Within r2SCAN meta-GGA, rhombohedral W6Mn7 [R-3m, #166] is found to have a mean atomic volume of 13.7 Å³/atom.
Within HSE06 hybrid DFT, interstitial H in α-NaFeO2-type SrHfN2 is found to have a (+/0) CTL above the VBM of 1.19 eV and a (+/0) CTL below the CBM of 0.00 eV.
The (101) surface of tetragonal digallium pentatelluride [I4/m, #87] was studied in r²SCAN+rVV10, where its surface formation energy equals 0.43 J/m2.
Within r²SCAN with spin–orbit coupling, orthorhombic Ba2BiSbS5 [Cmc21, #36] (remark: The undoped crystal's own electrons and holes change the coefficient by 10 μV/K or more up to 10²⁰ per cm³ at 300 K, up to 10²⁰ at 600 K and up to 10²⁰ at 900 K, and the second set's often at heavier doping and lower temperature too. Those values hang on the gap, and on giving electrons and holes the same relaxation time. r2SCAN can close a real gap. HSE06 gives these bands a gap of 0.22 eV) is found to have an undoped Seebeck coefficient α at 300 K (scattering rate ∝ DOS) of -44 μV/K.
rhombohedral Tl2CaGeBr6 [R3, #146] was studied in r²SCAN+rVV10 shifted to the HSE06 gap, where its refractive index in the long-wavelength limit equals 2.10, its clamped-ion dielectric permittivity ε(∞) equals 4.43, its optical constant n at 589 nm equals 2.20, its optical birefringence (λ → ∞) equals 0.049, its birefringence Δn at 589 nm equals 0.054 and its Abbe coefficient equals 16.
Si on P's site in ZnP2I [P21/c] was studied in r²SCAN+rVV10, against HSE06's band edges, where its acceptor ionization energy ΔE_A from the valence band edge equals 0.59 eV, its deepest defect energy level (above the VBM or below the CBM, whichever is closer) equals 0.59 eV, its peak position of the acceptor luminescence band equals 1.07 eV and its defect capture barrier E_b (classical) equals 0.56 eV.
Within DFT (PBEsol), tetragonal Ba3BeN2O [P4/mmm, #123] is found to have a calculated VBM–CBM gap of 0.40 eV.
Within r2SCAN meta-GGA, tetragonal TiNb2Ir [P42/mmc, #131] is found to have a Drude plasma frequency of 3.92 eV, an rms band velocity at the Fermi level of 4.16 ×10⁵ m/s, a product of resistivity and mean free path of 14.4 ×10⁻¹⁶ Ω m², an ω_p,min of 3.68 eV, a largest principal value of ω_p of 4.35 eV and a ρ_0λ along the best axis of 11.9 ×10⁻¹⁶ Ω m².
cubic Hf4C [Pm-3m, #221] was studied in r2SCAN meta-GGA (remark: doubtful), where its average nearest-neighbor distance ⟨d_NN⟩ equals 2.462 Å.
Within r2SCAN meta-GGA, half-Heusler YNiBi [F-43m] is found to have a m_e* (DOS) of 2.7 m0, a N_c at 300 K of 1.1e+20 cm^-3, an energy offset of the second conduction band from the first of 1.98 eV, an effective mass (holes) of 0.28 m0, a m*_DOS,h of 0.83 m0 and a VB effective density of states at 300 K of 1.9e+19 cm^-3. When YNiBi (F-43m) is measured, the hole mass is 0.4 m_e (powder, 300 K, density-of-states mass from Seebeck and Hall data).
Within r2SCAN meta-GGA, monoclinic AgHgAsS3 [Cc, #9] is found to have a bulk modulus of 36 GPa.
The (0001) surface of shandite-type Co3InSnS2 (outermost layer half a plane of In, subsurface S) was studied in r2SCAN meta-GGA, where its calculated surface gap equals 0.00 eV.